Calculated properties

According to r2SCAN+U, AcNiRhO6 [P312] has a distance to the next valence band of its spin of 0.36 eV.
At the r2SCAN with spin–orbit coupling level, holes in the valence band of tetragonal VLaO₄ shows a Seebeck coefficient at 600 K (doping 1e+18 per cm³) of 830 μV/K, a Seebeck coefficient at 600 K (doping 1e+19 per cm³) of 632 μV/K, a Seebeck coefficient at 600 K (doping 1e+20 per cm³) of 434 μV/K and a Seebeck coefficient at 600 K (doping 1e+21 per cm³) of 238 μV/K.
According to r2SCAN with spin–orbit coupling, CrMgK₂F₆ [I4/mmm, tetragonal] has an orbital moments (spins along c, Cr) of -0.034 μB.
At the r²SCAN level, LiPbClF2 [Cmcm] shows a mean Bader basin volume (Li) of 3.3 Å³, a mean Bader basin volume (Pb) of 22.0 Å³, a mean Bader basin volume (Cl) of 32.1 Å³ and a mean Bader basin volume (F) of 15.1 Å³.
According to r²SCAN, Al₄RhBaSi₂ [P4/mmm, tetragonal] has a states at the Fermi level per eV per atom of its element (Ba 5d) of 0.18, a states at the Fermi level per eV per atom of its element (Rh 4d) of 0.13, a states at the Fermi level per eV per atom of its element (Al 3p) of 0.23 and a states at the Fermi level per eV per atom of its element (Si 3p) of 0.19.
According to r2SCAN+rVV10, Ba2CuAu3Bi4 [P-4m2] has a field gradient Vzz (Ba) of 1.87 ×10²¹ V/m², a field gradient's asymmetry (Ba) of 0.23, a quadrupole coupling size (Ba) of 10.7 MHz, a highest NQR line (Ba) of 5.39 MHz, a field gradient Vzz (Cu) of -0.78 ×10²¹ V/m² and a field gradient's asymmetry (Cu) of 0.00.
According to HSE, amorphous O-Zr-Si (16.7 at.% Zr and 16.7 at.% Si, balance O) (remark: a learned potential made the glass) has a computed gap with tail states of 5.57 eV.
At the r2SCAN with HSE06 band edges level, substitutional P on the Si site (PSi) in K-phase YSiO₂N [C2/c, monoclinic] (site 8f at 0.08 0.17 0.63, in the growth that favours it most) (remark: further charges may be stable; By its imaginary polar vibration the perfect crystal would distort at 0 K, and these numbers are for the undistorted form) shows a formation energy with Fermi level in mid gap of -0.13 eV.
According to r2SCAN shifted to the HSE06 gap, RuTl₂Cl₂F₄ [P1̄, triclinic] has a refractive index at long wavelengths of 1.91, an electronic permittivity of 3.65, a refractive index at 589 nm of 1.81, a birefringence at long wavelengths of 0.128, a birefringence at 589 nm of 0.239 and an onset of direct absorption at 1 per μm of 1.79 eV.
At the r²SCAN level, Al₇Ni₃ [Im3̄m, cubic] shows a field gradient Vzz (Ni) of -1.42 ×10²¹ V/m², a field gradient's asymmetry (Ni) of 0.00, a quadrupole coupling size (Ni) of 5.54 MHz and a highest NQR line (Ni) of 2.77 MHz.
At the r2SCAN, at 300 K with vibrations level, Al₁₆Sb₁₅Te [I4̄3m, cubic] shows a volume at 300 K with vibrations by r2SCAN of 29.68 Å³ per atom.
According to r2SCAN with HSE06 band edges, substitutional Co on the Zn site (CoZn) in double perovskite MoZnBa₂O₆ (in the growth that favours it most) (remark: further charges may be stable) has a formation energy with Fermi level at valence band top (charge +3) of -5.24 eV, a formation energy with Fermi level at valence band top (charge +2) of -3.75 eV, a formation energy with Fermi level at valence band top (charge +1) of -2.05 eV and a formation energy with Fermi level at valence band top (charge -1) of 3.03 eV.
According to r2SCAN+SOC, CdAuNi₂ [P4/mmm, tetragonal] (+1% uniaxial strain along [100]) has a volume of 14 Å³/atom.
At the r²SCAN level, MgF2 [Pbcn] shows a hole mass (along a) of 4.0 m_e, a hole mass (along b) of 12 m_e and a hole mass (along c) of 14 m_e.
At the PET-OMAD-S (machine-learned potential) level, Zn₄SnSe₂Te₃ [R3m, rhombohedral] (remark: without LO-TO splitting) shows a top optical phonon of 211 cm-1.
At the GGA-PBEsol level, substitutional Cu on the Zn site (CuZn) in ZnBeS₂ [Pna2₁, orthorhombic] (1 in 8) shows a substitution energy of 1.8 eV.
According to r2SCAN+rVV10, MgNa₂SiSe₄ [I4̄, tetragonal] has a computed band gap of 3.1 eV.
According to r²SCAN, Ti₈GaN₄ [I4/m, tetragonal] has an interband ε2 (0.5 eV) of 50, an interband ε2 (0.75 eV) of 42, an interband ε2 (1 eV) of 43, an interband ε2 (1.25 eV) of 31, an interband ε2 (1.5 eV) of 24 and an interband ε2 (2 eV) of 18.
At the r2SCAN with spin–orbit coupling level, Rh₂CoV [P4/mmm, tetragonal] shows an orbital moments (spins along c, Co) of 0.071 μB, an orbital moments (spins along a, V) of -0.016 μB and an orbital moments (spins along a, Co) of 0.093 μB.
According to r2SCAN+rVV10, TiY₃K₃Se₈ [R3̄m, rhombohedral] has an energy above hull of 49 meV/atom, a cohesive energy of 4.68 eV/atom and a density of 4.04 g/cm³.
At the r²SCAN level, NbPd6Sn [P4/mmm] shows a mean Bader charge (Nb) of 1.53 e, a mean Bader charge (Pd) of -0.38 e and a mean Bader charge (Sn) of 0.75 e.
At the HSE12s+SOC level, SnPbGe2Te6 [P312] (-1% biaxial strain in the (0001) plane) shows a density of states within about 0.2 eV of the Fermi level of 0.247 states/eV per atom.
At the HSE06 with spin–orbit coupling level, conduction electrons in K₂(HCO₃)F·H₂O [P2₁/m, monoclinic] shows a Seebeck coefficient at 300 K (doping 1e+18 per cm³) of -428 μV/K, a Seebeck coefficient at 300 K (doping 1e+19 per cm³) of -235 μV/K and a Seebeck coefficient at 300 K (doping 1e+20 per cm³) of -81 μV/K.
At the r²SCAN level, NbRh4Pt4 [I4/mmm] shows an elastic constant (C11) of 446 GPa, an elastic constant (C12) of 154 GPa, an elastic constant (C13) of 206 GPa, an elastic constant (C33) of 403 GPa, an elastic constant (C44) of 159 GPa and an elastic constant (C66) of 102 GPa.
According to r2SCAN+D3(BJ)-ATM, Al₂ZnO₄ spinel (-3% biaxial strain in the (110) plane, other dimensions held) has a static permittivity of 8. In the lab, unstrained Al2ZnO4 (Fd-3m) shows a static permittivity of 8.5 (microwave dielectric measurement).
According to r2SCAN shifted to the HSE06 gap, K₂HgSe₂O₆ [R3̄m, rhombohedral] has a refractive index at long wavelengths of 1.83, an electronic permittivity of 3.34, a refractive index at 589 nm of 1.86, a birefringence at long wavelengths of 0.134, a birefringence at 589 nm of 0.146 and a Abbe number of 31.
According to r2SCAN+U, OsMnTl₂O₆ [Fm3̄m, cubic] has a states at Fermi level with spin-orbit coupling of 0.06 per eV per atom.
According to r²SCAN, the (20-23) surface of Zr2Fe3Si [P63/mmc] has a surface energy of 2.4 J/m2.
At the HSE06 with spin–orbit coupling level, diamond cubic Si [Fd-3m] shows a undoped conductivity over relaxation time (600 K) of 0.00024 ×10¹⁸ per Ω m s and a undoped conductivity over relaxation time (900 K) of 0.018 ×10¹⁸ per Ω m s.
At the HSE12s level, SnSiC [P3̄m1, trigonal] (on the lattice of GeSiC) shows a computed band gap of 0.0 eV.
According to PET-OMAD-S+D3(BJ) (machine-learned potential), Ba₄SSe₃ [Cmmm, orthorhombic] has a lowest optical phonon at the zone centre (negative if imaginary) of 48.41 cm⁻¹.
At the r²SCAN level, Cu₂MgLa₆ [Immm, orthorhombic] shows a net moment of 0.0 μB/atom.